First-principles data

With DFT (PBEsol), we obtain for Ca1 O1 Y2 in #166 a density of 4.06 g/cm³, an energy above competing phases of 150 meV/atom and a states at Fermi level of 0.92 per eV per atom.
Calculations on C6 Cu1 Fe1 N6 Rb2 in #139 with r2SCAN meta-GGA yield a computed least direct gap of 1.38 eV.
With r2SCAN+U+rVV10, we obtain for Mn2 O5 Sn2 in #7 a density of 5.87 g/cm³ and an energy above competing phases of 21 meV/atom.
Calculations on Ga4 Ir5 V1 in #123 with r2SCAN meta-GGA yield a volume of 14 Å³/atom.
Calculations on Sn4Se3S in Pm (temperature: 600, bands: hse06, carriers: holes, doping: 19) with phonons at Γ and the response to a field (r2SCAN+rVV10) yield a static permittivity, as AMSET was given it of 30.1 and a polar phonon's effective energy of 23 meV.
With r2SCAN with HSE06 band edges, we obtain for Al on Ge's site in rutile GeO2 in P42/mnm (remark: further charges may be stable) an emission width at 300 K (electron capture at charge 0) of 0.67 eV.
Calculations on Cs2 Cu1 Nb1 Se4 in #70 (cell and ions relaxed in r2SCAN+rVV10) with HISS yield a computed band gap of 2.8 eV.
With r2SCAN with HSE06's shift, we obtain for amorphous Al60Zr33Si7 oxynitride with 40% N (remark: a learned potential made the glass) a computed Tauc gap of 3.811 eV and a refractive index at 633 nm of 2.106.
Calculations on C12H14N4S2 in #2 with r2SCAN+rVV10 yield an energy above hull of 216 meV/atom, a cohesive energy of 4.72 eV/atom and a density of 1.46 g/cm³.
Calculations on Co1 Si2 in #58 with PBEsol+DMFT yield a largest lasting moment of a d shell in the paramagnet of 0.098 μB, a largest instantaneous moment of a d shell of 1.320 μB and a mass enhancement of the quasiparticles of 1.194.
With r2SCAN meta-GGA, we obtain for In5 Pd6 Ti1 in #65 an energy of formation of -0.6 eV/atom.
Calculations on Mg1 S1 in #186 with r2SCAN meta-GGA (remark: signs depend on the cell's orientation) yield a piezoelectric strain coefficient (d15) of -9.6 pC/N, a piezoelectric strain coefficient (d31) of -3.4 pC/N and a piezoelectric strain coefficient (d33) of 7.2 pC/N.
Calculations on Mg migration by the interstitial mechanism in MoS2 in P63/mmc (bulk 2H, charge +2) with r2SCAN meta-GGA yield a migration barrier (within the (0 0 1) plane) of 1.08 eV.
Calculations on Rh2O3 in Pbca with r2SCAN meta-GGA yield a volume of 10 Å³/atom.
With r2SCAN meta-GGA, we obtain for In4PAs2Sb in P-4m2 a shear modulus (Hill average) of 27.17 GPa, a Young's modulus (Hill average) of 70.00 GPa, an elastic constant C11 of 96.99 GPa, an elastic constant C12 of 26.76 GPa, an elastic constant C13 of 42.85 GPa and an elastic constant C33 of 77.22 GPa.
With optB88-vdW, we obtain for zinc-blende BP in #216 (-2.4% uniaxial strain parallel to [001]) a volume of 12 Å³/atom. In experiments on unstrained BP (F-43m), the volume is 11.68 Å³/atom (diffraction).
Calculations on Mo1 Pd1 Rh2 in #59 with r2SCAN meta-GGA yield a mean interband ε2 from 800 to 2500 nm of 62.
Calculations on B1 Co1 Mo1 in #62 with HSE06+SOC yield a undoped Seebeck coefficient (a, 300 K) of -12 μV/K, a undoped Seebeck coefficient (a, 600 K) of -16 μV/K, a undoped Seebeck coefficient (a, 900 K) of -15 μV/K, a undoped Seebeck coefficient (b, 300 K) of 2 μV/K, a undoped Seebeck coefficient (b, 600 K) of 5 μV/K and a undoped Seebeck coefficient (b, 900 K) of 7 μV/K.
With r2SCAN meta-GGA, we obtain for Ba5Pt in Cm a nearest neighbours (Ba–Pt) of 3.14 Å and a nearest neighbours (Ba–Ba) of 3.88 Å.
With r2SCAN meta-GGA, we obtain for Ba1 Ga4 O8 Pb1 in #44 a volume of 15 Å³/atom.
Calculations on KPtH3 in P63/mmc with HSE06 hybrid DFT (remark: without LO-TO splitting) yield a top optical phonon of 1570 cm-1.
With r2SCAN meta-GGA, we obtain for Fe1 Mn5 Rh6 in #71 a nearest neighbours (Fe–Rh) of 2.60 Å and a nearest neighbours (Mn–Rh) of 2.61 Å.
With r2SCAN meta-GGA, we obtain for CsCo2P2 in I4/mmm an energy of formation of -0.6 eV/atom.
With DFT (PBEsol), we obtain for Ga1 In2 N5 Sc2 in #71 a computed band gap of 0.9 eV.
Calculations on Tl2Bi2US6 in C2/m with r2SCAN+rVV10 shifted to the HSE06 gap yield a computed onset above band gap of 0.16 eV, an onset of direct absorption at 10 per μm of 3.58 eV, a direct absorption at 589 nm of 0.00 per μm and an efficiency of an ideal solar cell 0.5 μm thick by direct absorption of 9.9 %.
Calculations on Sb4 Se7 Sn1 in #164 with r2SCAN+rVV10 yield a mean on site force constant (Sn) of 53 N/m, a mean on site force constant (Sb) of 71 N/m and a mean on site force constant (Se) of 65 N/m.
With Boltzmann equation in the hybrid HSE06, we obtain for Sr2Si5N8 in Cc (temperature: 300) a mean lattice thermal conductivity at 300 K by the Boltzmann equation in HSE06 of 9.53 W/(m K), a lattice thermal conductivity in its worst direction at 300 K by the Boltzmann equation in HSE06 of 7.79 W/(m K), a ratio of the best direction's lattice thermal conductivity to the worst's at 300 K by the Boltzmann equation in HSE06 of 1.38, a mean width of the phonons, as a share of their frequency, at 300 K by the Boltzmann equation in HSE06 of 0.81 % and a share of the lattice thermal conductivity that is tunnelling between modes at 300 K by the Boltzmann equation in HSE06 of 5.42 %.
Calculations on a film of SrSn (010) on scandium oxysulfide (0001) with r2SCAN+rVV10 with HSE06 band edges (remark: this method failed a lab check: a barrier's change between two metals on one substrate) yield an electron barrier of 0.34 eV and a hole barrier of 2.90 eV.
With HSE06 hybrid DFT, we obtain for Ag1 Cr2 O8 Y1 in #82 an electronic permittivity of 4.90, a refractive index of 2.21, a birefringence of 0.067, a reflectance below the gap of 0.143 and an electronic polarisability of 19.4 Å³ per formula unit.
Calculations on YCu3Co4O12 in Im-3 with r2SCAN+U yield a highest NQR line (O) of 2.48 MHz.
With r2SCAN+U, we obtain for Co1 Ge1 O4 Pb1 in #4 an energy of formation of -1.6 eV/atom.
With MS1, we obtain for Al2 Ca1 Cd2 Se6 in #1 a computed band gap of 2.2 eV.